[PBE] rock-salt ZnO: directionally averaged linear coefficient of thermal expansion (CTE) at 300 K = 16.46 ppm/°C, mode-averaged Grüneisen parameter at T = 300 K = 2.309, heat capacity Cp at 300 K = 45.20 J/(mol K), entropy at 298.15 K = 50.78 J/(mol K) [lab value: ZnO (Fm-3m): linear thermal expansion coefficient = 15.9 10⁻⁶/K (nanostructure, 298 K, X-ray powder diffraction); ZnO (P63mc): Grüneisen parameter = 0.81; ZnO (zincite, P63mc): heat capacity = 40.25 J/(mol K) (298 K), standard entropy = 43.9 J/(mol K) (298 K)]
[PBEsol, harmonic] AgKSe (P63/mmc), element: K: edge ratio ν_high/ν_low of the lowest-frequency vibrational band gap calculated with PBEsol (1 if no gap opens) = 1.04, zero-point vibrational energy calculated with PBEsol = 19.6 meV per atom, phonon entropy at 298 K calculated with the PBEsol functional = 135.3 J/(mol K), average K vibrational frequency (PBEsol) = 107 cm-1, PBEsol average force constant of potassium = 27 N/m, PBEsol rms displacement of K along one axis at 0 K = 0.0659 Å
[PBEsol, harmonic] InPb2LiS4 (C2/m): edge ratio ν_high/ν_low of the lowest-frequency vibrational band gap calculated with PBEsol (1 if no gap opens) = 1, zero-point vibrational energy calculated with PBEsol = 27.1 meV per atom, phonon entropy at 298 K calculated with the PBEsol functional = 304.8 J/(mol K)
[PBEsol] AlB2-type VB2 (P6/mmm): directionally averaged linear coefficient of thermal expansion (CTE) at 300 K = 5.380 ppm/°C, mode-averaged Grüneisen parameter at T = 300 K = 1.465, heat capacity Cp at 300 K = 45.57 J/(mol K), entropy at 298.15 K = 30.69 J/(mol K) [lab value: linear thermal expansion coefficient = 7.6 10⁻⁶/K (300 to 1300 K), heat capacity = 47 J/(mol K) (298.15 K), standard entropy = 7.2 cal/(mol K) (298 K)]
[LDA] body-centered cubic Na, at p = 2 GPa: directionally averaged linear coefficient of thermal expansion (CTE) at 300 K = 32.20 ppm/°C, mode-averaged Grüneisen parameter at T = 300 K = 1.126, heat capacity Cp at 300 K = 25.38 J/(mol K), entropy at 298.15 K = 43.40 J/(mol K) [lab value: Na (Im-3m) at ambient pressure: linear thermal expansion coefficient = 71 10⁻⁶/K (298 K, CRC Handbook value), Grüneisen parameter = 1.3, standard entropy = 12.31 cal/(mol K) (298 K); Na (bcc, Im-3m) at ambient pressure: heat capacity = 28.24 J/(mol K) (298 K)]
[PBEsol] fluorite-type SrCl2: lowest optical-branch frequency at the BZ center (negative for an imaginary mode) = 141.3 cm-1, directionally averaged linear coefficient of thermal expansion (CTE) at 300 K = 22.87 ppm/°C, mode-averaged Grüneisen parameter at T = 300 K = 1.819, heat capacity Cp at 300 K = 74.70 J/(mol K), entropy at 298.15 K = 114.09 J/(mol K) [lab value: linear thermal expansion coefficient = 29 10⁻⁶/K (approximate, from initial measurements), heat capacity = 18.07 cal/(mol K) (α, 298 K), standard entropy = 114.8 J/(mol K) (298.15 K)]
[r2SCAN, harmonic, at constant volume] K3BaSbTe (P-6m2), element: Ba: r2SCAN harmonic phonon heat capacity at 298 K = 147.6 J/(mol K)
[PBEsol] TlBiTe2 (R-3m): lowest optical-branch frequency at the BZ center (negative for an imaginary mode) = 48.97 cm-1, directionally averaged linear coefficient of thermal expansion (CTE) at 300 K = 19.33 ppm/°C, mode-averaged Grüneisen parameter at T = 300 K = 1.655, heat capacity Cp at 300 K = 101.52 J/(mol K), entropy at 298.15 K = 218.32 J/(mol K)
[PET-MAD, harmonic (on a structure that the potential relaxed and DFT didn't)] In2CuAgI4 (I-42m), element: Cu: upper edge divided by lower edge of the lowest-frequency gap in the phonon spectrum computed with a machine-learning force field (1 without a gap) = 1.08, ZPE (MLIP) = 11.5 meV per atom, vibrational entropy at 298 K from a machine-learning potential = 480.8 J/(mol K), harmonic heat capacity at 298 K by a learned potential = 197.6 J/(mol K), Cu-projected average phonon frequency ⟨ω⟩ (ML potential) = 81 cm-1
[PBEsol, harmonic, at constant volume] RuOsB2 (Imm2), element: Ru: constant-volume heat capacity at 298 K (PBEsol, harmonic approximation) = 72.8 J/(mol K)
[PET-OMAD-S (machine-learned potential)] Al2GaN3 (P3m1): lowest optical-branch frequency at the BZ center (negative for an imaginary mode) = 144.0 cm-1, directionally averaged linear coefficient of thermal expansion (CTE) at 300 K = 3.415 ppm/°C, linear thermal expansion coefficient perpendicular to the c axis at 300 K = 3.340 ppm/°C, CTE ∥ c at 300 K = 3.565 ppm/°C, mode-averaged Grüneisen parameter at T = 300 K = 0.777, heat capacity Cp at 300 K = 97.86 J/(mol K)
[r2SCAN, harmonic] AlZn2K2As3 (P3m1): ratio of upper to lower edge energy of the lowest-energy phonon gap with the r2SCAN meta-GGA (taken as 1 if gapless) = 1, zero-point vibrational energy (ZPVE) from the r2SCAN meta-GGA = 28.9 meV per atom, S_vib(298 K, r2SCAN) = 289.6 J/(mol K)
[r2SCAN, quasi-harmonic to first order, at constant pressure, with the electrons' part, if any] CuIn3P2S2 (P-4m2): heat capacity at constant pressure at 300 K (r2SCAN) = 183.2 J/(mol K)
[PBEsol, quasi-harmonic to first order, at constant pressure, with the electrons' part, if any] hexagonal MgB2: PBEsol specific heat at constant pressure at 300 K = 49.8 J/(mol K) [lab value: heat capacity = 11.43 cal/(mol K) (293 K)]
[PBEsol, harmonic] NiMgF6 (R-3): edge ratio ν_high/ν_low of the lowest-frequency vibrational band gap calculated with PBEsol (1 if no gap opens) = 1.08, zero-point vibrational energy calculated with PBEsol = 61.6 meV per atom, phonon entropy at 298 K calculated with the PBEsol functional = 164.0 J/(mol K), constant-volume heat capacity at 298 K (PBEsol, harmonic approximation) = 157.6 J/(mol K)
[PBEsol, harmonic] HfGeTe (P4/nmm), element: Te: edge ratio ν_high/ν_low of the lowest-frequency vibrational band gap calculated with PBEsol (1 if no gap opens) = 1, zero-point vibrational energy calculated with PBEsol = 26.0 meV per atom, phonon entropy at 298 K calculated with the PBEsol functional = 109.5 J/(mol K), average Te vibrational frequency (PBEsol) = 135 cm-1, PBEsol average force constant of tellurium = 145 N/m, PBEsol rms displacement of Te along one axis at 0 K = 0.0329 Å
[PET-OMAD-S (machine-learned potential)] TiLuH4 (P4/mmm): directionally averaged linear coefficient of thermal expansion (CTE) at 300 K = 6.995 ppm/°C, mode-averaged Grüneisen parameter at T = 300 K = 1.111, heat capacity Cp at 300 K = 59.868 J/(mol K), entropy at 298.15 K = 68.46 J/(mol K)
[PET-MAD, harmonic (on a structure that the potential relaxed and DFT didn't)] ordered CuSe0.5S0.5 (P3m1): upper edge divided by lower edge of the lowest-frequency gap in the phonon spectrum computed with a machine-learning force field (1 without a gap) = 1.09, ZPE (MLIP) = 33.6 meV per atom, vibrational entropy at 298 K from a machine-learning potential = 66.6 J/(mol K), harmonic heat capacity at 298 K by a learned potential = 46.2 J/(mol K)
[PBEsol] Ti (P6/mmm): lowest optical-branch frequency at the BZ center (negative for an imaginary mode) = 137.6 cm-1, directionally averaged linear coefficient of thermal expansion (CTE) at 300 K = 8.452 ppm/°C, linear thermal expansion coefficient perpendicular to the c axis at 300 K = 10.70 ppm/°C, CTE ∥ c at 300 K = 3.962 ppm/°C, mode-averaged Grüneisen parameter at T = 300 K = 1.249, heat capacity Cp at 300 K = 24.16 J/(mol K) [lab value: linear thermal expansion coefficient = 8.36 10⁻⁶/K (polycrystal, 300 K, X-ray diffraction), linear thermal expansion coefficient = 8.44 10⁻⁶/K (polycrystal, in the basal plane, 300 K, X-ray diffraction), linear thermal expansion coefficient = 8.25 10⁻⁶/K (polycrystal, along c, 300 K, X-ray diffraction); Ti (P63/mmc): heat capacity = 25 J/(mol K) (at STP); Ti (hcp, P63/mmc): Grüneisen parameter = 1.2 (293 K)]
[a learned potential, harmonic, at constant volume, on a structure that the potential relaxed and DFT didn't] CdCsP (Cmcm): harmonic heat capacity at 298 K by a learned potential = 71.4 J/(mol K)
[PET-OMAD-S (machine-learned potential)] Ga3P2Sb (I-4m2): lowest optical-branch frequency at the BZ center (negative for an imaginary mode) = 63.90 cm-1, directionally averaged linear coefficient of thermal expansion (CTE) at 300 K = 4.582 ppm/°C, mode-averaged Grüneisen parameter at T = 300 K = 0.542, heat capacity Cp at 300 K = 136.50 J/(mol K), entropy at 298.15 K = 186.66 J/(mol K)
[harmonic phonons (r2SCAN+U, with PBEsol+U's Born charges)] ZnCoPO5H (P-1): lattice vibrational entropy at 298 K from r²SCAN+U harmonic phonons = 151.2 J/(mol K), lowest phonon frequency at cell-doubling wave vectors (r2SCAN+U, negative if imaginary) = 37 cm-1, high-to-low edge ratio of the lowest vibrational band gap in r2SCAN with a Hubbard U correction (1 if no gap exists) = 1.06, max. phonon frequency at q = 0 (r2SCAN+U, without NAC) = 3592 cm-1, lowest phonon frequency ω_min in r2SCAN+U (negative if imaginary, otherwise set to 0) = 0 cm-1, lowest optical phonon frequency at Γ from r2SCAN+U (negative if imaginary) = 87 cm-1
[PBEsol, harmonic] Mg4CsP3 (P4/mmm), element: Cs: edge ratio ν_high/ν_low of the lowest-frequency vibrational band gap calculated with PBEsol (1 if no gap opens) = 1, zero-point vibrational energy calculated with PBEsol = 39.1 meV per atom, phonon entropy at 298 K calculated with the PBEsol functional = 242.4 J/(mol K), average Cs vibrational frequency (PBEsol) = 45 cm-1, PBEsol average force constant of cesium = 17 N/m, PBEsol rms displacement of Cs along one axis at 0 K = 0.0548 Å
[PET-OMAD-S (machine-learned potential)] AlBN2 (P-4m2): entropy at 298.15 K = 30.844 J/(mol K)
[a learned potential, quasi-harmonic to first order, at constant pressure, on a structure that the potential relaxed and DFT didn't] Tl7Ag3 (P63mc): Cp at 300 K (MLIP) = 258 J/(mol K)
[PET-OMAD, harmonic, at constant volume, on a structure that the potential relaxed and DFT didn't] BiCdSrH (P63mc), element: Sr: harmonic heat capacity at 298 K by a learned potential = 85.6 J/(mol K)
[a learned potential, quasi-harmonic to first order, at constant pressure, on a structure that the potential relaxed and DFT didn't] TbNi2As2 (P4/nmm): Cp at 300 K (MLIP) = 120.5 J/(mol K)
[a learned potential, harmonic, at constant volume, on a structure that the potential relaxed and DFT didn't] Hf3Te4 (C2/m), element: Te: harmonic heat capacity at 298 K by a learned potential = 169.4 J/(mol K)
[PBEsol+DMFT at 600 K, paramagnetic] rhombohedral perovskite NiLaO3, double counting: following, kelvin: 600: energy gap from paramagnetic DMFT = 0.0 eV, ratio of the DMFT effective mass to the band mass = 2.9, DMFT electronic specific heat coefficient per formula unit = 11.7 mJ/(mol K²), DMFT long-time local moment along one axis in the paramagnetic state, maximum over sites = 0.6 μB, largest DMFT instantaneous on-site magnetic moment (z component) = 1.38 μB [lab value: NiLaO3 (R-3c): band gap = 0 eV (a metal, no gap), Sommerfeld coefficient = 11.7 mJ/(mol K²) (on a single crystal)]
[r2SCAN+rVV10, harmonic] RbOH·2H2O (I4mm): ratio of upper to lower edge energy of the lowest-energy phonon gap with the r2SCAN meta-GGA (taken as 1 if gapless) = 1.04, zero-point vibrational energy (ZPVE) from the r2SCAN meta-GGA = 195.5 meV per atom, S_vib(298 K, r2SCAN) = 152.1 J/(mol K)
[PBEsol] rock-salt CsCl: directionally averaged linear coefficient of thermal expansion (CTE) at 300 K = 35.39 ppm/°C, mode-averaged Grüneisen parameter at T = 300 K = 1.588, heat capacity Cp at 300 K = 51.70 J/(mol K), entropy at 298.15 K = 104.54 J/(mol K) [lab value: CsCl (Pm-3m): linear thermal expansion coefficient = 50 10⁻⁶/K (298 K), Grüneisen parameter = 2.04, heat capacity = 52.5 J/(mol K) (298.15 K), standard entropy = 101.17 J/(mol K) (298 K)]
[r2SCAN, harmonic] hexagonal ZnLiSb: S_vib(298 K, r2SCAN) = 109.2 J/(mol K), r2SCAN minimum phonon frequency ω_min over cell-doubling modes (< 0 if imaginary) = 23 cm-1, maximum Γ-point phonon frequency ω_max (r²SCAN, no non-analytic term correction) = 262 cm-1, first moment of the normalized r2SCAN phonon density of states = 152 cm-1, zero-point vibrational energy (ZPVE) from the r2SCAN meta-GGA = 28.2 meV per atom, max. imag. phonon freq. (r2SCAN, listed as negative, 0 if none) = 0 cm-1